Simulation summary

monoclinic Tl2CeYS4 [#10] was studied in r2SCAN+rVV10, where its J_s equals 0.054 T. tetragonal La2PtAu3Sn4 [#115] was studied in r2SCAN, where its spectral width of the indefinite-permittivity range equals 0.00 eV and its average interband contribution to Im(ε) in the 800–2500 nm range equals 29. Within PBEsol, infinite-layer SrCuO2 is found to have a volume of 13.0 Å^3/atom. orthorhombic SrCaMgAs2 [#36] (at 300 K) was studied in r2SCAN+rVV10, where its lattice thermal conductivity (κ_l) along [100] equals 3.6 W/(m·K), its κ_ph ∥ b equals 2.3 W/(m·K) and its κ_ph ∥ c equals 2.7 W/(m·K). ScPO4 [Cmcm] was studied in r2SCAN, where its distance to the convex hull equals 61 meV per atom, its cohesive energy of the solid equals 6.23 eV/atom and its mass density equals 3.29 g cm⁻³. As measured, ScPO4 (pretulite, I41/amd) has a density of 3.71 g/cm³ (calculated from X-ray cell). Within r2SCAN, tetragonal LaMgPd5P2 [#123] is found to have a plasma energy ħω_p of 3.47 eV, a root-mean-square Fermi velocity of 5.96 ×10⁵ m/s, a resistivity–mean free path product (ρλ) of 25.5 ×10⁻¹⁶ Ω m², a smallest principal plasma frequency of 2.87 eV, a maximum plasma frequency of 3.74 eV and a resistivity scaling figure of merit ρλ for the best axis of 22.6 ×10⁻¹⁶ Ω m². Within r2SCAN+D4, NiTa2O6 [P42/mnm] is found to have a spin magnetic moment μ_S on the nickel atom of 1.65 Bohr magnetons. When it is measured, the ordered moment is 1.6 μB (for Ni, 1.5 K, neutron powder diffraction). Within r2SCAN, orthorhombic HoMoC2 [#62] is found to have a G of 116 GPa, a Young's modulus of 294 GPa, a Poisson's ratio σ of 0.27, a mass density of 9.23 g cm⁻³, a bulk modulus B of 211 GPa and an A_U of 0.11. Within r2SCAN+rVV10, the P3_121 Te(10-10)/Fm-3m CrN(100) interface is found to have a separation work of 0.69 J/m^2, a shortest nearest-neighbour distance across the interface of 2.61 Å and an interfacial dipole of 0.25 eV. Within r2SCAN+rVV10, the Fm-3m AgCl(100)/Fd-3m Si(100) interface is found to have a shortest nearest-neighbour distance across the interface of 2.48 Å and an interfacial dipole of 0.253 eV. A vanadium dopant on a hafnium site in rhombohedral Ca2Hf7O16 [#148] (site 3a at 0 0 0) was studied in HSE06, where its charge-state transition level (2−/3−) referenced to the VBM equals 5.48 eV and its charge-state transition level (2−/3−) under the CBM equals 0.50 eV. trigonal Sc3NiIr2 [#164] was studied in r2SCAN, where its C11 equals 243 GPa, its C12 equals 117 GPa, its C13 equals 103 GPa, its C33 equals 252 GPa, its C44 equals 49.2 GPa and its C14 equals -17.8 GPa. AuCu3-type YIn3 [Pm-3m] was studied in r2SCAN, where its mean net atomic charge of Y from Bader analysis equals 1.46 e and its mean net atomic charge of In from Bader analysis equals -0.49 e. monoclinic Sr2Ca(BO3)2 [#12] was studied in r2SCAN, where its formation enthalpy equals -3.11 eV/atom. Within r2SCAN+rVV10, Cs2PdI2Br4 [I4/mmm] (at 300 K) is found to have a lattice thermal conductivity (κ_l) along [100] of 0.45 W/(m·K), a κ_ph ∥ b of 0.45 W/(m·K) and a κ_ph ∥ c of 0.48 W/(m·K). Within r2SCAN+rVV10, monoclinic La12Co5Pt [#12] is found to have a net spin moment of 0.07 Bohr magnetons per atom. monoclinic ScPuCl6 [#12] was studied in r2SCAN+rVV10 shifted to the HSE06 gap, where its index of refraction along b at a wavelength of 589 nm equals 1.75, its refractive index at 589 nm at 29° to the c axis equals 1.82 and its principal refractive index at 589 nm (45° from a) equals 1.85. Within PBEsol, orthorhombic Hf4Co2NiPd [#25] is found to have a density of states N(E) averaged over approximately E_F ± 0.4 eV of 0.717 states/eV per atom. Within r2SCAN+U, monoclinic Ti4O3F9 [#5] is found to have a distance to the convex hull of 16 meV per atom and a mass density of 3.13 g cm⁻³. triclinic C18H15Cl3N2Zn [#2] was studied in HSE06, where its theoretical band gap equals 3.20 eV. Ir-193 Moessbauer spectrometry of trigonal LiPdIrF6 [#163] was studied in r2SCAN, where its Ir IS vs. Ir metal equals -2.93 mm/s. Within r2SCAN+rVV10, hexagonal Mn3SiBi2 [#187] is found to have a mass density of 7.90 g cm⁻³, a ΔE vs. competing phases of 213 meV per atom, a cohesive energy of the solid of 3.38 eV/atom and a density of states at the Fermi energy of 0.62 per eV per atom. wurtz-stannite Cu2HgSiS4 was studied in r2SCAN, where its percentage lattice strain Δa/a at 1% volume dilatation equals 0.33, its Δb/b (%) per 1% ΔV/V equals 0.39 and its percentage lattice strain Δc/c at 1% volume dilatation equals 0.27. monoclinic C4H4O2N2 [#14] was studied in r2SCAN+rVV10, where its mean net atomic charge of C from Bader analysis equals 0.44 e, its mean net atomic charge of H from Bader analysis equals 0.21 e, its mean net atomic charge of O from Bader analysis equals -0.61 e and its mean net atomic charge of N from Bader analysis equals -0.69 e.